Task: estimate the DFT (PBEsol) result for AlScN2 (No. 123).
Answer: S_298.15 62.40 J/(mol K)

Task: estimate the PET-OMAD-S (machine-learned potential) result for TiTaC2 (No. 166).
Answer: S_298.15 67.28 J/(mol K)

Task: estimate the DFT-LDA result for stishovite (SiO2) (P42/mnm) (at 16 GPa).
Answer: S_298.15 22.404 J/(mol K)
Measurements on SiO2 (P42/mnm) at ambient pressure find a standard entropy of 24 J/(mol K) (polycrystal, 298.15 K, thermal relaxation calorimetry).

Task: estimate the DFT (PBEsol) result for Cd2CaAs2 (No. 164).
Answer: S_298.15 200.25 J/(mol K)

Task: estimate the PET-OMAD-S (machine-learned potential) result for GaAl2P3 (P3m1).
Answer: S_298.15 141.18 J/(mol K)

Q: What does PET-OMAD-S (machine-learned potential) give for rhombohedral GeTe (at 1.5 GPa)?
A: The S_298.15 is 86.72 J/(mol K).
Experiment gives GeTe (trigonal, R3m) at ambient pressure a standard entropy of 88.9 J/(mol K) (298 K).

Q: What does DFT (PBEsol) give for NiRh3 (No. 187)?
A: The S_298.15 is 128.32 J/(mol K).

Task: estimate the PET-OMAD-S (machine-learned potential) result for 2H-InAs.
Answer: S_298.15 79.62 J/(mol K)
Experiment gives InAs (F-43m) a standard entropy of 75.7 J/(mol K) (single crystal, 298 K).

Q: What does PET-OMAD-S (machine-learned potential) give for AlB2-type ZrB2 (P6/mmm)?
A: The S_298.15 is 38.34 J/(mol K).
Measurements on ZrB2 (P6/mmm) find a standard entropy of 35.9 J/(mol K) (298 K).

Q: What does PET-OMAD-S (machine-learned potential) give for WC-type TaC?
A: The S_298.15 is 43.52 J/(mol K).
Measurements on TaC (Fm-3m) find a standard entropy of 10.1 cal/(mol K) (298 K, S298 - S0, without zero-point entropy).

Q: What does DFT (PBEsol) give for In2PAs (No. 156)?
A: The S_298.15 is 143.80 J/(mol K).

Q: What does DFT (PBEsol) give for LuCuS2 (P3m1)?
A: The S_298.15 is 128.92 J/(mol K).

Task: estimate the DFT-LDA result for AlH3 (R-3c) (at 3 GPa).
Answer: S_298.15 29.500 J/(mol K)
In the lab, AlH3 (R-3c) at ambient pressure shows a standard entropy of 30 J/(mol K) (single crystal, 298 K).